Crystal, Space group, System, Theory, Remark, Magnetic moment per atom [μB/atom], measured
MgBeO2, "I-42d, No. 122", -, r2SCAN+rVV10, -, 0.0, -
NpOSe, "P4/nmm, No. 129", "(100) surface plane, d_slab = 5.7 Å", GGA-PBEsol, -, 1.0, -
CsYbCoS3, "Cmcm, No. 63", -, r2SCAN+rVV10, -, 0.0, -
L12 MnPt3, Pm-3m, spins up-up-down-down, GGA-PBEsol, -, 0.0, MnPt3 (Pm-3m): saturation moment per atom 1.01 μB
Fe7Co, R-3m, -, DFT-LDA, -, 2.2, -
Ti3SiC2, "P63/mmc, No. 194", -, r2SCAN meta-GGA, -, 0.0, -
PuFe2Si2, I4/mmm, -, GGA-PBEsol, not the ground state, 0.0, -
CsRbCo2Cl8, "P-1, No. 2", -, r2SCAN+U+rVV10, -, 0.0, -
TlAc2PuO8, "P2/m, No. 10", -, r2SCAN meta-GGA, -, 0.0, -
fergusonite YbNbO4, -, -, r2SCAN meta-GGA, -, 0.2, -
LaMnCuP2, "F222, No. 22", -, r2SCAN meta-GGA, -, 0.6, -
LuCoAl, "Amm2, No. 38", -, r2SCAN meta-GGA, the magnetic order is undecided, 0.0, -
Al3C2, P-3m1, -, r2SCAN meta-GGA, -, 0.0, -
LiGaSn7, "P-43m, No. 215", -, r2SCAN+rVV10, -, 0.0, -
WFe4Ni15, "P4/mmm, No. 123", -, r2SCAN meta-GGA, -, 0.0, -
Na4Sc3PaSe8, "R-3m, No. 166", -, r2SCAN meta-GGA, -, 0.0, -
ZnAs2, "P41212, No. 92", -, r2SCAN+rVV10, -, 0.0, -
V8Ga, "I4/mmm, No. 139", -, r2SCAN meta-GGA, -, 0.0, -
TiSi2N4, "P-3m1, No. 164", -, r2SCAN meta-GGA, -, 0.0, -
MnRh, Pm-3m, -, r2SCAN meta-GGA, -, 2.1, -
SnV6O12, "R-3, No. 148", -, r2SCAN meta-GGA, the magnetic order is undecided, 0.5, -
AgCu2TeO6, "C2/c, No. 15", -, r2SCAN meta-GGA, -, 0.0, -
K2SrMnV2O8, P-3m1, -, GGA-PBEsol, -, 0.4, -
Mn2MoAl, "Fm-3m, No. 225", -, r2SCAN meta-GGA, -, 1.3, -
VH2, I4/mmm, -, r2SCAN meta-GGA, -, 0.0, -
Cr2MnCo, "P4mm, No. 99", -, r2SCAN meta-GGA, -, 1.0, -
KCu3WS4, "P21, No. 4", -, r2SCANh, -, 0.0, -
Cs2PuO5, P4/mmm, -, r2SCAN+rVV10, -, 0.0, -
BaCdZnAs2, "Cmme, No. 67", -, r2SCAN+rVV10, -, 0.0, -
Sr3ScRu2O9, "P21/c, No. 14", -, r2SCAN meta-GGA, -, 0.0, -
SrFeRhSi2, "I-4m2, No. 119", -, r2SCAN meta-GGA, -, 0.0, -
Y5Ga2Bi2, "Cmce, No. 64", -, r2SCAN+rVV10, -, 0.1, -